Computed values

Si
functional: WC
volume: 20.1 Å³ per atom
measured: volume 20.02 Å³/atom (diffraction)

Au$_{7}$Pt$_{2}$Li$_{3}$ [P4/mmm]
functional: DFT-r2SCAN
density: 15.64 g/cm³
energy above competing phases: 10 meV/atom
cohesive energy: 3.71 eV/atom
states at Fermi level: 0.26 per eV per atom

Ca2ScSbO6 [R3]
functional: DFT-r2SCAN
computed band gap: 4.72 eV

SnZnCa [P6$_{3}$mc]
functional: DFT-PBEsol
resistivity at 300 K: 26.7 μΩ cm